Calculated properties

Calculations on Sc2NS (space group R-3m) with r²SCAN yield a density of 3.93 g/cm^3, a decomposition energy (negative if stable) of 40 meV/atom and a DOS at EF of 0.36 per eV per atom.
With r²SCAN, we obtain for tetragonal Hf3 Nb1 Ru2 Zn2 (space group I4mm) a density of 11.78 g/cm^3, a mean NN distance of 2.781 Å, an a of 4.546 Å, a cell length c of 13.11 Å, an average distance between Hf and its 8 nearest neighbours of 2.808 Å and an average distance between Nb and its 8 nearest neighbours of 2.788 Å.
Calculations on orthorhombic Fe2 Ga2 Te5 (space group Pmn2_1) with r2SCAN+rVV10 yield a density of 5.78 g/cm^3, a decomposition energy (negative if stable) of 25 meV/atom and a cohesive energy of the solid of 3.39 eV per atom.
With r2SCAN+U, we obtain for monoclinic B2 Co1 Cu1 O5 (space group P2_1/c) a density of 4.19 g/cm^3 and a decomposition energy (negative if stable) of 78 meV/atom.
With PBEsol, we obtain for tetragonal Br4 Ge1 Rb2 (space group I4/mmm) a density of 3.718 g/cm^3, a mean NN distance of 2.918 Å, an a of 5.442 Å, a cell length c of 16.98 Å and an average nearest-neighbor distance at the 9-coordinate Rb site of 3.695 Å.
Calculations on PtF2 (space group P21/c) with r²SCAN yield a density of 8.86 g/cm^3, a decomposition energy (negative if stable) of 338 meV/atom and a cohesive energy of the solid of 3.34 eV per atom.
Calculations on monoclinic Cd1 Cu1 O4 Pt1 (space group P2/m) with r2SCAN+rVV10 yield a density of 8.81 g/cm^3, a decomposition energy (negative if stable) of 244 meV/atom and a cohesive energy of the solid of 3.99 eV per atom.
With PBEsol, we obtain for rhombohedral B4 C2 Hf3 Mg1 (space group R-3m) a density of 9.65 g/cm^3, a decomposition energy (negative if stable) of 142 meV/atom and a DOS at EF of 0.16 per eV per atom.
With r²SCAN, we obtain for tetragonal Ir4 Rh1 Y5 (space group P4/mmm) a density of 11 g/cm^3.
With r²SCAN, we obtain for trigonal Ge4 Sn5 (space group P-3) a density of 5.51 g/cm^3, a decomposition energy (negative if stable) of 55 meV/atom, a cohesive energy of the solid of 3.48 eV per atom and a DOS at EF of 0.18 per eV per atom.
Calculations on tetragonal Nb1 Ti1 Y1 (space group I4/mmm) with r²SCAN yield a density of 5.32 g/cm^3, a decomposition energy (negative if stable) of 242 meV/atom, a cohesive energy of the solid of 4.84 eV per atom and a DOS at EF of 0.97 per eV per atom.
Calculations on a-Ge0.39Si0.15Se0.46 with a learned potential yield a density of 4.191 g/cm^3, an atomic density (N) of 36.654 atoms/nm³ and an average coordination number of 3.088.
With r²SCAN, we obtain for ZnSb2O4 (space group P42/mbc) a density of 5.68 g/cm^3, a decomposition energy (negative if stable) of -8 meV/atom and a cohesive energy of the solid of 4.04 eV per atom.
Calculations on tetragonal B4 Os4 Sc1 (space group I4_1/acd) with PBEsol yield a density of 13.85 g/cm^3, a decomposition energy (negative if stable) of 141 meV/atom and a DOS at EF of 0.58 per eV per atom.
With r²SCAN, we obtain for Zr2CuGa3 (space group Cm) a density of 7.49 g/cm^3, a decomposition energy (negative if stable) of -7 meV/atom, a cohesive energy of the solid of 4.56 eV per atom and a DOS at EF of 0.33 per eV per atom.
Calculations on orthorhombic Au5 Ge2 Sr1 (space group Immm) with r²SCAN yield a density of 12.3 g/cm^3.
Calculations on Na2TeCl4I2 (space group I4/m) with r²SCAN yield a density of 3.107 g/cm^3, a mean NN distance of 2.715 Å, an a of 8.054 Å, a cell length c of 9.380 Å and an average nearest-neighbor distance at the 12-coordinate Na site of 3.864 Å.
Calculations on amorphous Ga29In29Si29Zn13 oxide with r2SCAN+rVV10 (remark: a learned potential made the glass) yield a density of 4.872 g/cm^3, a modulus of elasticity in tension of 90.9 GPa, an average coordination number of the cations of 4.71, a mean bond length of 1.927 Å and a formation energy per atom of -2.20 eV per atom.
With r2SCAN+U, we obtain for triclinic Co1 Cu1 F7 Sc1 (space group P-1) a density of 4.04 g/cm^3 and a decomposition energy (negative if stable) of 26 meV/atom.
With r²SCAN, we obtain for tetragonal Al1 Cu1 Se4 Zn2 (space group I-4) a density of 5.03 g/cm^3, a decomposition energy (negative if stable) of 2 meV/atom and a cohesive energy of the solid of 3.37 eV per atom.
With r2SCAN+rVV10, we obtain for monoclinic bismuth(III) selenide (space group C2/m) a density of 7.56 g/cm^3, a decomposition energy (negative if stable) of 62 meV/atom and a cohesive energy of the solid of 3.02 eV per atom. When Bi2Se3 (R-3m) is measured, the cohesive energy is 2.62 eV per atom (heats of formation). When Bi2Se3 (rhombohedral, R-3m) is measured, the density is 7.66 g/cm³ (293 K).
Calculations on a-Sb0.35Te0.42Se0.23 with r2SCAN+rVV10 (remark: a learned potential made the glass) yield a density of 5.641 g/cm^3, a modulus of elasticity in tension of 20.203 GPa, an average coordination number of 2.588, a mean bond length of 2.796 Å and a formation energy per atom of -0.060 eV per atom.
Calculations on rhombohedral C1 F1 Pa1 (space group R-3m) with r²SCAN yield a density of 9.84 g/cm^3, a decomposition energy (negative if stable) of -11 meV/atom and a cohesive energy of the solid of 6.98 eV per atom.
With PBEsol, we obtain for trigonal F3 Mo2 O15 W4 (space group P-3m1) a density of 5.97 g/cm^3, a decomposition energy (negative if stable) of -20 meV/atom and a DOS at EF of 0.16 per eV per atom.
Calculations on tetragonal Bi1 Cu2 Sc5 (space group P4/mmm) with r²SCAN yield a density of 5.66 g/cm^3, a decomposition energy (negative if stable) of 74 meV/atom, a cohesive energy of the solid of 4.09 eV per atom and a DOS at EF of 0.80 per eV per atom.
With r2SCAN+rVV10, we obtain for a-Al0.66Sc0.34O1.5 (remark: a learned potential made the glass) a density of 3.408 g/cm^3, a modulus of elasticity in tension of 142.973 GPa, an average coordination number of the cations of 5.033, a mean bond length of 1.926 Å and a formation energy per atom of -3.426 eV per atom.
With r²SCAN, we obtain for amorphous Mg60Ni21Al19 (remark: a learned potential made the glass) a density of 2.94 g/cm^3.
With r2SCAN+rVV10, we obtain for orthorhombic Au2 Si1 Sr1 Te4 (space group I222) a density of 6.80 g/cm^3.
Calculations on hexagonal Ba4 Cu1 Li3 P4 (space group P6_3/mmc) with r2SCAN+rVV10 yield a density of 4.24 g/cm^3, a decomposition energy (negative if stable) of 17 meV/atom and a cohesive energy of the solid of 3.72 eV per atom.
With r²SCAN, we obtain for antiperovskite Sr3SnO a density of 4.825 g/cm^3, a mean NN distance of 2.790 Å, an a of 5.153 Å and an average distance between Sr and its 2 nearest neighbours of 2.576 Å. In the lab, Sr3SnO (Pm-3m) shows a density of 4.78 g/cm³ (perovskite type) and a = 5.137 Å (300 K, synchrotron powder XRD).
With r2SCAN+rVV10, we obtain for Ge2S3 (space group C2/m) a density of 4.170 g/cm^3, a mean NN distance of 2.459 Å, an a of 6.154 Å, a unit-cell parameter b of 3.553 Å, a cell length c of 9.027 Å and a β angle of the conventional unit cell of 103.1 degrees.
Calculations on amorphous hafnium aluminum silicon oxynitride (Al/(Hf+Al+Si) = 0.36, Si/(Hf+Al+Si) = 0.16, N/(N+O) = 0.11) with r2SCAN+rVV10 (remark: a learned potential made the glass) yield a density of 6.484 g/cm^3, a modulus of elasticity in tension of 149.192 GPa, an average coordination number of the cations of 5.267, a mean bond length of 1.968 Å and a formation energy per atom of -3.180 eV per atom.